Computed values

formula	symmetry	theory	remark	result	experiment
SrMgNi(PO4)2	P-1	r2SCAN+U	-	dE_g/dP -39.7 meV/GPa; computed V(dE_g/dV) 2.96 eV; computed change in the smallest direct energy gap per unit volumetric strain 2.89 eV; d ln M/d ln V 0.02; bulk modulus B 74.7 GPa	-
Sr4MgRe2O12	R-3m	r²SCAN	-	dE_g/dP 6.3 meV/GPa; computed V(dE_g/dV) -0.75 eV; computed change in the smallest direct energy gap per unit volumetric strain -0.93 eV; bulk modulus B 119 GPa	-
KY(CO3)2	C2/c	r²SCAN	-	dE_g/dP 45.2 meV/GPa; computed V(dE_g/dV) -2.58 eV; computed change in the smallest direct energy gap per unit volumetric strain -2.58 eV; bulk modulus B 57.0 GPa	-
Ge-III	-	r²SCAN	-	dE_g/dP 60.7 meV/GPa; computed V(dE_g/dV) -3.73 eV; computed change in the smallest direct energy gap per unit volumetric strain -3.72 eV; bulk modulus B 61.4 GPa	bulk modulus = 76 GPa (Ge-III, st12, pressure derivative fixed at 5, compression); Ge (Fd-3m): pressure slope of the gap = 50 meV/GPa
BiInSn2S5	Cmc21	r2SCAN+rVV10	-	dE_g/dP -68.6 meV/GPa; computed V(dE_g/dV) 1.67 eV; bulk modulus B 24.4 GPa	-
SrV2F6	P-31m	r2SCAN+U	-	dE_g/dP 25.6 meV/GPa; computed V(dE_g/dV) -1.82 eV; computed change in the smallest direct energy gap per unit volumetric strain -1.90 eV; d ln M/d ln V 0.08; bulk modulus B 71.2 GPa	-
CuPdO2	Pmna	r²SCAN	-	dE_g/dP 6.8 meV/GPa; computed V(dE_g/dV) -1.12 eV; computed change in the smallest direct energy gap per unit volumetric strain -1.43 eV; d ln M/d ln V 0.12; bulk modulus B 166 GPa	-
SrCoF4	I4/mcm	r2SCAN+U	-	dE_g/dP 18.8 meV/GPa; computed V(dE_g/dV) -1.21 eV; computed change in the smallest direct energy gap per unit volumetric strain -1.18 eV; d ln M/d ln V 0.06; bulk modulus B 64.4 GPa	-
NaClO4·H2O	C2/c	r²SCAN	-	dE_g/dP 143 meV/GPa; computed V(dE_g/dV) -2.22 eV; computed change in the smallest direct energy gap per unit volumetric strain -2.15 eV; bulk modulus B 15.5 GPa	-
Y2O2S	P63/mmc	r²SCAN	-	dE_g/dP 17.8 meV/GPa; computed V(dE_g/dV) -2.27 eV; computed change in the smallest direct energy gap per unit volumetric strain -2.51 eV; bulk modulus B 127 GPa	-
mackinawite (FeS)	-	r2SCAN+rVV10	-	dE_g/dP -61.5 meV/GPa; computed V(dE_g/dV) 1.62 eV; computed change in the smallest direct energy gap per unit volumetric strain 1.39 eV; d ln M/d ln V 0.21; bulk modulus B 26.4 GPa	FeS (P-62c): bulk modulus = 73 GPa (300 K, compression data)
BiMn2InO6	R3	r2SCAN+U	-	dE_g/dP -21.5 meV/GPa; computed V(dE_g/dV) 2.96 eV; computed change in the smallest direct energy gap per unit volumetric strain 3.60 eV; d ln M/d ln V 0.17; bulk modulus B 137 GPa	-
K2CdZr(C2O4)4·8H2O	I-4	r2SCAN+rVV10	-	dE_g/dP -14.2 meV/GPa; computed V(dE_g/dV) 0.48 eV; computed change in the smallest direct energy gap per unit volumetric strain 0.48 eV; bulk modulus B 34.1 GPa	-
benjaminite Ag3Bi7S12	-	r²SCAN	-	dE_g/dP -29.0 meV/GPa; computed V(dE_g/dV) 1.16 eV; computed change in the smallest direct energy gap per unit volumetric strain 1.16 eV; bulk modulus B 40.1 GPa	-
ZrVO4	P2/c	r2SCAN+U	-	dE_g/dP -3.7 meV/GPa; computed V(dE_g/dV) 0.85 eV; computed change in the smallest direct energy gap per unit volumetric strain 1.10 eV; d ln M/d ln V 0.39; bulk modulus B 232 GPa	-
C16H14Cl2CuN4S2	P21/c	r2SCAN+rVV10	-	dE_g/dP -30.8 meV/GPa; computed V(dE_g/dV) 0.46 eV; computed change in the smallest direct energy gap per unit volumetric strain 0.92 eV; bulk modulus B 15.1 GPa	-
YAg3Sc2Te6	C2/m	r2SCAN+rVV10	-	dE_g/dP -40.6 meV/GPa; computed V(dE_g/dV) 2.32 eV; computed change in the smallest direct energy gap per unit volumetric strain 1.73 eV; bulk modulus B 57.0 GPa	-
Sn2Sb2Te4S	P-3m1	r2SCAN+rVV10	-	dE_g/dP -134 meV/GPa; computed V(dE_g/dV) 4.63 eV; computed change in the smallest direct energy gap per unit volumetric strain 4.63 eV; bulk modulus B 34.5 GPa	-
LiPrO2	P21/c	r²SCAN	4f levels left out	dE_g/dP -10.7 meV/GPa; computed V(dE_g/dV) 1.16 eV; computed change in the smallest direct energy gap per unit volumetric strain 1.17 eV; bulk modulus B 108 GPa	-
V7Sb3O24	P1	r2SCAN+U	-	dE_g/dP -8.6 meV/GPa; computed V(dE_g/dV) 0.29 eV; computed change in the smallest direct energy gap per unit volumetric strain 0.44 eV; d ln M/d ln V 0.12; bulk modulus B 33.9 GPa	-
C6H13NO4	P2/c	r2SCAN+rVV10	-	dE_g/dP 17.8 meV/GPa; computed V(dE_g/dV) -0.30 eV; computed change in the smallest direct energy gap per unit volumetric strain -0.41 eV; bulk modulus B 16.6 GPa	-
Fr2YbBr4	I4/mmm	r2SCAN+rVV10	-	dE_g/dP 107 meV/GPa; computed V(dE_g/dV) -2.00 eV; computed change in the smallest direct energy gap per unit volumetric strain -2.00 eV; bulk modulus B 18.7 GPa	-
C13H15ClN2O	P21	r2SCAN+rVV10	-	dE_g/dP -92.6 meV/GPa; computed V(dE_g/dV) 1.25 eV; computed change in the smallest direct energy gap per unit volumetric strain 1.25 eV; bulk modulus B 13.5 GPa	-
CuMgGe2O6	C2/c	r²SCAN	-	dE_g/dP -11.3 meV/GPa; computed V(dE_g/dV) 1.09 eV; d ln M/d ln V -0.07; bulk modulus B 96.4 GPa	-